Computed values

HSE06 predicts that UTiO5 (space group C2/c, #15) has a calculated lowest direct bandgap of 3.54 eV, a calculated energy gap including spin-orbit interaction of 3.18 eV and a calculated E_g^dir (with SOC) of 3.18 eV.
HSE06 predicts that K3LaSi2O7 (space group P63/mmc, #194) has a calculated lowest direct bandgap of 5.05 eV and a calculated energy gap including spin-orbit interaction of 5.05 eV.
HSE06 predicts that Rb2MgNp2S6 (space group C2/m, #12) has a calculated lowest direct bandgap of 2.58 eV.
r2SCANh predicts that BiO2 (space group C2/c, #15) has a calculated lowest direct bandgap of 2.50 eV, a calculated energy gap including spin-orbit interaction of 2.41 eV, a ρ of 9.43 g/cm^3 and a formation energy with respect to competing phases of 2 meV/atom. In experiments on BiO2 (C2/c), the optical gap is 2.0 eV (at an unstated temperature).
HSE06 gives Gd3ReO8 (space group P21/c, #14) a calculated lowest direct bandgap of 3.08 eV and a calculated energy gap including spin-orbit interaction of 2.97 eV.
HSE06 gives W3MoSe2S6 (space group P-6m2) a calculated lowest direct bandgap of 1.06 eV, a calculated energy gap including spin-orbit interaction of 0.77 eV and a calculated E_g^dir (with SOC) of 0.77 eV.
r2SCAN+U gives LiCoF4 (space group P21/c) a calculated lowest direct bandgap of 2.78 eV.
HSE06 predicts that BaHo2O4 (space group Pnma, #62) (remark: 4f levels left out) has a calculated lowest direct bandgap of 4.77 eV.
HSE06 gives CsLiO (space group Cmce, #64) a calculated lowest direct bandgap of 2.43 eV, a calculated energy gap including spin-orbit interaction of 2.41 eV, a ρ of 3.66 g/cm^3 and a formation energy with respect to competing phases of 23 meV/atom.
HSE06 predicts that BaSnTe2 (space group P4/mmm) has a calculated lowest direct bandgap of 0.97 eV, a calculated energy gap including spin-orbit interaction of 0.74 eV and a calculated E_g^dir (with SOC) of 0.74 eV.
HSE06 predicts that Li2HgS2 (space group C2/m, #12) has a calculated lowest direct bandgap of 3.71 eV, a calculated energy gap including spin-orbit interaction of 3.43 eV and a calculated E_g^dir (with SOC) of 3.73 eV.
HSE06 gives Rb2NaLuI6 (space group Fm-3m) a calculated lowest direct bandgap of 4.41 eV, a calculated energy gap including spin-orbit interaction of 4.15 eV and a calculated E_g^dir (with SOC) of 4.15 eV.
HSE06 gives K2CaMg5Sn4Sb6O30 (space group P3, #143) a calculated lowest direct bandgap of 4.43 eV.
HSE06 gives Y3SbO7 (space group Cmcm, #63) a calculated lowest direct bandgap of 5.13 eV and a calculated energy gap including spin-orbit interaction of 4.86 eV.
HSE06 predicts that C10H13BrN2O4 (space group P21) has a calculated lowest direct bandgap of 3.12 eV and a calculated energy gap including spin-orbit interaction of 3.04 eV.
HSE06 gives Cs3OCl (space group Pnma, #62) a calculated lowest direct bandgap of 3.09 eV and a calculated energy gap including spin-orbit interaction of 3.05 eV.
HSE06 gives C14H12N4PbS2 (space group Pc, #7) a calculated lowest direct bandgap of 4.12 eV, a calculated energy gap including spin-orbit interaction of 3.97 eV and a calculated E_g^dir (with SOC) of 4.08 eV.
HSE06 gives KZnScCl6 (space group P-31c, #163) a calculated lowest direct bandgap of 5.33 eV and a calculated energy gap including spin-orbit interaction of 5.30 eV.
HSE06 gives Sr4Al6PoO12 (space group I-43m, #217) a calculated lowest direct bandgap of 3.25 eV, a calculated energy gap including spin-orbit interaction of 2.68 eV and a calculated E_g^dir (with SOC) of 2.68 eV.
GW (G₀W₀@HSE06) gives Ru2TiGe (space group Fm-3m, #225) a calculated lowest direct bandgap of 0.77 eV, a quasi-particle pole strength at the valence band top of 0.78 and a quasiparticle weight at the conduction band minimum of 0.75.
HSE06 predicts that RbCaBr2F (space group P4/mmm, #123) has a calculated lowest direct bandgap of 5.85 eV and a calculated energy gap including spin-orbit interaction of 5.82 eV.
HSE06 predicts that C14H14Cl2N4Pb (space group P2/c, #13) has a calculated lowest direct bandgap of 2.90 eV, a calculated energy gap including spin-orbit interaction of 2.82 eV and a calculated E_g^dir (with SOC) of 2.87 eV.
HSE06 predicts that YInTe3 (space group Cmc21) has a calculated lowest direct bandgap of 1.44 eV.
B3LYP predicts that Sm2Ti2O5S2 (space group I4/mmm) (on the r2SCAN structure) (remark: 4f levels left out) has a calculated lowest direct bandgap of 2.25 eV. In experiments on Sm2Ti2O5S2 (I4/mmm), the band gap is 2.0 eV (approximate value).
HSE06 predicts that LiTlReBr6 (space group P-31c, #163) has a calculated lowest direct bandgap of 2.50 eV.
HSE06 predicts that protoenstatite (MgSiO3) has a calculated lowest direct bandgap of 6.63 eV. Measurements on MgSiO3 (enstatite, Pbca) find a band gap of 8.8 eV (300 K, normal-incidence specular reflectance).
HSE06 predicts that BaTiOF4 (space group Pbcm) has a calculated lowest direct bandgap of 5.19 eV and a calculated energy gap including spin-orbit interaction of 5.19 eV.
r2SCAN predicts that CsRbCuF4 (space group Cmcm, #63) has a calculated lowest direct bandgap of 0.71 eV.
HSE06 gives CON6 (space group Pnma, #62) a calculated lowest direct bandgap of 4.94 eV and a calculated energy gap including spin-orbit interaction of 4.94 eV.
HSE06 predicts that NH4PO3 (space group P212121) has a calculated lowest direct bandgap of 7.44 eV and a calculated energy gap including spin-orbit interaction of 7.39 eV.
HSE06 predicts that C7H16AgB11N4 (space group P-1, #2) has a calculated lowest direct bandgap of 6.03 eV and a calculated energy gap including spin-orbit interaction of 5.92 eV.
HSE06 predicts that Re3Se4Br (space group P21/c, #14) has a calculated lowest direct bandgap of 2.26 eV, a calculated energy gap including spin-orbit interaction of 1.97 eV and a calculated E_g^dir (with SOC) of 2.06 eV.